Computed values

| compound | space group | measured | method | result |
|---|---|---|---|---|
| BaSr7Cu4Co4O24 | Cm | - | r2SCAN+U | number of 5p electrons per barium atom in filled states 5.9; Ba 5p-band center vs. EF (occupied states) -9.86 eV; number of 3d electrons per copper atom in filled states 8.9; Cu 3d-band center vs. EF (occupied states) -3.39 eV; number of 3d electrons per cobalt atom in filled states 6.8; Co 3d-band center vs. EF (occupied states) -4.77 eV |
| Y3RhAg2 | P-3m1 | - | r²SCAN | worst-axis resistivity scaling figure of merit ρ0 × λ 12.2 ×10⁻¹⁶ Ω m² |
| CsCdBr3 | P6_3/mmc | refractive index 1.76 (at 1000 nm, quoted in a review table) | HSE | ε∞ 3.26; n 1.80; Δn 0.041; sub-bandgap reflectance 0.082; electronic polarizability 17.2 Å³ per formula unit |
| SrMoO3 | P2_1/m | - | r2SCAN+U | elastic constant C46 -3.9 GPa |
| K2AgPuCl8 | P2/m | - | r2SCAN+rVV10 | valence-band effective DOS at room temperature 2.7e+20 per cm³; VB1–VB2 splitting in the spin channel of the VBM 0.19 eV; magnitude of the VBM offset between spin channels 0.16 eV |
| Pb3AsClBr2 | P4/mmm | - | GGA-PBEsol | V/N 31.5 Å^3/atom |
| YAgCdF6 | P4_2nm | - | r²SCAN | hole effective mass mh* in the (001) plane 4.7 m0 |
| CuSe2O5 | C2/c | - | r2SCAN+rVV10 | band gap pressure coefficient -19.8 meV/GPa; computed volumetric deformation potential of the energy gap 0.60 eV; computed rate of change of the minimum vertical gap with the natural logarithm of volume 0.30 eV; logarithmic derivative of the magnetic moment with respect to volume 0.01; K 30.1 GPa |
| Ca2MgPt7P3 | I-4m2 | - | r²SCAN | small-sphere absorption in water over the 400–700 nm range 18 μm²/μm³; small-sphere absorption in water over the 700–1350 nm range 3.2 μm²/μm³ |
| HgGa2Br8 | C2/c | - | r2SCAN+rVV10 | ΔHf -0.82 eV atom⁻¹ |
| Ca2ZnAl6 | C2/m | - | r²SCAN | CIE 1976 lightness 86; color coordinate a* 1; CIELAB b* 0.00; chroma C* 1 |
| AgInTeS | Cc | - | r2SCAN+rVV10 and r2SCAN | average electronic permittivity εel 8.27 |